First-principles data

Sc8Fe3RuPd4 [I4/mmm]
functional: PBEsol+DMFT
electronic heat capacity coefficient γ: 12.37 mJ/(mol K²)

monoclinic V₂O₃(SeO₄)₂ [C2/c, monoclinic]
functional: r2SCAN
isochoric heat capacity (50 K): 42 J/(mol K)
isochoric heat capacity (100 K): 111 J/(mol K)
isochoric heat capacity (200 K): 208 J/(mol K)
isochoric heat capacity (298 K): 264 J/(mol K)
isochoric heat capacity (600 K): 334 J/(mol K)
isochoric heat capacity (1000 K): 358 J/(mol K)

MnFe3 [Pmm2]
functional: r2SCAN
energy above hull: 160 meV/atom
cohesive energy: 4.15 eV/atom
states at Fermi level: 0.64 per eV per atom
unenhanced Sommerfeld coefficient: 6.04 mJ/(mol K²)
density: 7.20 g/cm³

hexagonal Hf₄RuAlC₂ [P6̄m2, hexagonal]
functional: PBEsol+DMFT
electronic heat capacity coefficient γ: 10.200 mJ/(mol K²)

orthorhombic Zr₃Co₃Zn₂Hg [Amm2, orthorhombic], Amm2 ordering, 50% unlike pairs
functional: PBEsol+DMFT
electronic heat capacity coefficient γ: 25.263 mJ/(mol K²)

cubic Gd₃InN [Pm3̄m, cubic]
functional: r2SCAN
isochoric heat capacity (50 K): 54.0 J/(mol K)
isochoric heat capacity (100 K): 88.0 J/(mol K)
isochoric heat capacity (200 K): 110.5 J/(mol K)
isochoric heat capacity (298 K): 117.5 J/(mol K)
isochoric heat capacity (600 K): 123.0 J/(mol K)
isochoric heat capacity (1000 K): 124.0 J/(mol K)

trigonal Mn₂CrTe₆ [P3̄1m, trigonal]
functional: r2SCAN+rVV10
energy above hull: 0.0 meV/atom
cohesive energy: 3.27 eV/atom
states at Fermi level: 0.26 per eV per atom
unenhanced Sommerfeld coefficient: 5.49 mJ/(mol K²)
density: 6.48 g/cm³
formation energy with spin-orbit coupling: -0.413 eV/atom

hexagonal ordered KHg₀.₅Zn₀.₅As [P6̄m2, hexagonal]
functional: r2SCAN+rVV10
energy above hull: 35 meV/atom
cohesive energy: 2.22 eV/atom
states at Fermi level: 0.02 per eV per atom
unenhanced Sommerfeld coefficient: 0.15 mJ/(mol K²)
density: 4.95 g/cm³
formation energy with spin-orbit coupling: -0.503 eV/atom

amorphous C:H (75 at.% C and 25 at.% H, 1.807 g/cc)
functional: r2SCAN+rVV10
remark: a learned potential made the glass
vibrational entropy at 300 K: 0.700 k_B per atom
zero-point energy: 199 meV/atom

monoclinic Ti₂Mo₂C₃ [C2/m, monoclinic]
functional: PBEsol+DMFT
electronic heat capacity coefficient γ: 6.545 mJ/(mol K²)

hexagonal close-packed Ti, -2.4% strain along [11̄00], no Poisson relaxation
functional: PBEsol+DMFT
electronic heat capacity coefficient γ: 2.666 mJ/(mol K²)
expt.: unstrained Ti (P63/mmc): Sommerfeld coefficient = 3.36 mJ/(mol K²) (from the low-temperature heat capacity)

tetragonal Sc₄PtZn₃ [P4/mmm, tetragonal]
functional: r2SCAN
energy above hull: 12 meV/atom
cohesive energy: 3.92 eV/atom
states at Fermi level: 0.66 per eV per atom
unenhanced Sommerfeld coefficient: 12.48 mJ/(mol K²)
density: 6.50 g/cm³
formation energy with spin-orbit coupling: -0.643 eV/atom